Computed values

According to r2SCAN, Li2HfO3 (C2/c) has a calculated E_gap of 4.9 eV.
At the r2SCAN+rVV10 level, CuGaTi (P6_3/mmc) shows a volume of 14 Å³/atom.
At the r2SCAN level, N3Rb3Re (C2/m) shows a net magnetization of 0.0 μ_B/atom.
At the r2SCAN level, Mg2PdPrSb (I4/mmm) shows a D_calc of 6.09 g/cm³ and a N(EF) of 0.338 per eV per atom.
According to PBEsol, Na3Al(PO4)2 (R3) has an enthalpy of formation of -2.4 eV atom⁻¹.
At the MACE-MPA-0 (machine-learned potential) level, K (Im-3m) (+2% uniaxial strain along [110], other dimensions held) shows a strain energy of 0.581 meV/atom and a σ (uniaxial, tension positive) of 0.123 GPa.
At the r2SCAN+U level, MnGe2F6 (Ibam) shows a volume of 16 Å³/atom.
At the a study of an altermagnet's splitting in HSE06 (with r2SCAN's k-mesh correction) level, CrLa2O6Sc (C2/c) (remark: from a coarse k-mesh) shows an average altermagnetic spin splitting (HSE06) of 0.030 eV.
According to PET-MAD corrected by r2SCAN, by classical dynamics, La4O9Ra3 (R3) (element: O, temperature: 1200, vacancies: 2) (remark: the mean slope of a curved Arrhenius plot) has an activation energy of oxygen self-diffusion with 2% vacancies on the oxygen sublattice from molecular dynamics with a DFT-corrected interatomic potential of 0.95 eV.
According to G0W0 from r2SCAN, CsScS2 (I-42d) has a calculated direct–fundamental quasiparticle gap difference (G₀W₀, electron–hole interaction neglected) of 0.00 eV.
According to PET-MAD-S 1.6 (machine-learned potential), In4P2SbAs (Pmm2) (1 + 1 superlattice) has a Hill-averaged shear modulus GH of 25.70 GPa, a VRH-averaged elastic modulus E of 66.93 GPa, a ν_VRH of 0.302, a HV (empirical estimate) of 3.881 GPa, an aggregate compressional wave velocity VP of 4.164 km s⁻¹ and a speed of sound (shear waves, polycrystal) of 2.217 km s⁻¹.
At the r2SCAN level, As2MnRa (Pmm2) shows a highest magnetic moment on any atom of 3.99 μB, a saturation magnetic polarisation Js of 0.00 T, an abs(P(EF)) of 0.0 % and a FM stabilisation energy against the most favourable competing order of -423 meV per magnetic atom.
At the PBEsol+U level, LiCu5Be(BF4)F12 (P1) shows an ε(0) of 6.
According to r2SCAN, As2GdNi2 (I4/mmm) has a D_calc of 8.77 g/cm³, an atomisation energy per atom of 4.64 eV atom⁻¹ and a N(EF) of 0.34 per eV per atom.
When YOF (R-3m) is measured, the formation enthalpy is -1235 kJ/mol (powder, 298 K, oxide melt drop solution calorimetry). At the r2SCAN level, yttrium oxide fluoride (YOF) (P-3m1) shows an enthalpy of formation of -4.2 eV atom⁻¹.
Measurements on BiCuS2 (Pnma) find a density of 6.38 g/cm³ (emplectite). According to r2SCAN+D3, emplectite BiCuS2 has a D_calc of 6.50 g/cm³ and an energy above the convex hull of competing phases of 0 meV/atom.
According to r2SCAN, Au3SiTl (P4/nmm) has a D_calc of 12.71 g/cm³, an atomisation energy per atom of 3.45 eV atom⁻¹ and a N(EF) of 0.228 per eV per atom.
At the PBEsol level, Mg4Ni3AgSb4 (P-43m) (remark: doubtful) shows a DOS near EF (about ±0.4 eV) of 0.360 states/eV per atom.
At the r2SCAN level, Ba2Br2O (Ibam) shows a D_calc of 4.70 g/cm³, an energy above the convex hull of competing phases of -38 meV/atom and an atomisation energy per atom of 4.64 eV atom⁻¹.
At the r2SCAN level, 1:2 ordered perovskite barium calcium niobate shows an enthalpy of formation of -3.2 eV atom⁻¹.
According to r2SCAN, LiCaF3 (Pnma) has a D_calc of 3.20 g/cm³, an energy above the convex hull of competing phases of 31 meV/atom and an atomisation energy per atom of 5.04 eV atom⁻¹.
According to r2SCAN, LuO6SbSr2 (C2/m) has an enthalpy of formation of -2.9 eV atom⁻¹.
According to PBE, Zr_Ti (site 2 of 2) in CHfN2Ti2 (Imm2) (1-in-10 replacement) has a DOS near EF (about ±0.4 eV) of 0.342 states/eV per atom.
According to PBEsol+DMFT at 600 K, AlCrO3 (R3c) (double counting: following, kelvin: 600) has a percentage of magnetic-ion-derived states at the poorer edge of the DMFT gap Eg, reported as 0 if Eg is zero or set by a wide band of 83 %.